Q: What does HSE06 give for Sc2MoAl3 in R-3m?
A: The calculated Eg is 0.00 eV.

Task: estimate the HSE06 result for trigonal Al3B3P4As2 in P3m1.
Answer: average electron effective mass 0.37 m_e

Task: estimate the r2SCAN+U result for orthorhombic MnCaSiO4 in Cmcm.
Answer: elastic tensor component C11 198 GPa, elastic tensor component C12 41.3 GPa, elastic tensor component C13 73.7 GPa, elastic tensor component C22 231 GPa, elastic tensor component C23 96.2 GPa and elastic tensor component C33 276 GPa

Q: What does GGA-PBEsol give for orthorhombic CdCaSrAsSb in Cmc21 (under uniaxial strain of -2% in the [100] direction) (remark: without LO-TO splitting)?
A: The highest phonon wavenumber at q = 0 (without LO–TO splitting) is 219 cm⁻¹.

Q: What does r²SCAN give for monoclinic Zn2Pd2Mg7 in C2/m?
A: The spectral reflectance R(λ) at 450 nm is 72 %, the spectral reflectance R(λ) at 550 nm is 74 %, the spectral reflectance R(λ) at 633 nm is 75 % and the spectral reflectance R(λ) at 650 nm is 75 %.

Q: What does HSE06 + SOC give for electrons in BaSrMgBi2 in Cmc21?
A: The absolute Seebeck coefficient S(T = 300 K) at doping level N = 1e+18 cm⁻³ is -368 uV/K, the absolute Seebeck coefficient S(T = 300 K) at doping level N = 1e+19 cm⁻³ is -181 uV/K and the absolute Seebeck coefficient S(T = 300 K) at doping level N = 1e+20 cm⁻³ is -58 uV/K.

Q: What does r2SCAN+rVV10 give for monolayer h-BN on Al(110)?
A: The work per unit area to rigidly separate the interface is 0.257 J m-2, the interfacial separation d_int is 3.525 Å, the WF of the contact is 4.007 eV and the vacuum level shift on adding the 2D layer is -0.455 eV.

Task: estimate the r²SCAN result for monoclinic Au6Pd2Mn3 in C2/m.
Answer: local magnetic moment on Pd 0.04 Bohr magnetons

Q: What does r²SCAN give for hexagonal SnAuSc4C2 in P-6m2?
A: The calculated band gap with SOC is 0.00 eV.

Task: estimate the r²SCAN result for cubic PuNaCs2F6 in Fm-3m.
Answer: separation of the two highest valence bands in the VBM spin channel 0.20 eV

Task: estimate the r2SCAN+rVV10 result for monoclinic Au2TeS in Cm (at T = 300 K).
Answer: phonon frequency below which 50% of the heat is carried for a grain size of 100 nm 40 cm⁻¹ and phonon frequency below which 90% of the heat is carried for a grain size of 100 nm 83 cm⁻¹

Q: What does r²SCAN give for orthorhombic Ti4BN2 in Cmcm?
A: The Vzz(B) is 0.43 ×10²¹ V/m², the boron electric field gradient (EFG) asymmetry parameter is 0.52, the magnitude of CQ(B) is 0.425 MHz, the B NQR frequency ν_NQR (highest line) is 0.222 MHz, the Vzz(N) is -0.91 ×10²¹ V/m² and the nitrogen electric field gradient (EFG) asymmetry parameter is 0.22.

Task: estimate the r²SCAN result for hexagonal RhSr in P63/mmc.
Answer: ωp 4.90 eV, square root of the mean-square Fermi velocity 8.54 ×10⁵ m/s, product of electrical resistivity ρ and carrier mean free path λ 18.3 ×10⁻¹⁶ Ω m², smallest principal plasma frequency 1.58 eV, maximum plasma frequency 8.20 eV and electrical resistivity times electron mean free path (ρ·λ) for transport along the best axis 6.71 ×10⁻¹⁶ Ω m²

Q: What does vdW-DF give for orthorhombic Al2ScLaO6 in Imm2 ((001) plane strained biaxially by +1.6%, remaining dimensions unchanged)?
A: The average electron effective mass is 1.79 m_e.

Task: estimate the r²SCAN result for orthorhombic VTi3C4 in Cmmm.
Answer: ratio of the second-largest to the largest principal plasma energy 0.92, solar absorptance of a flat surface 50 %, T_vis (daylight, 200 nm thick film) 0.00 %, Q_LSP (−ε′/ε″) at 555 nm 0.00, R at 555 nm 50 % and reflectance difference between polarizations at 555 nm 1 points

Task: estimate the r2SCAN+U result for monoclinic MnCaB2O5 in P21/c.
Answer: atomic volume 10.9 Å³/atom
In experiments on it, the volume is 10.90 Å³/atom (diffraction).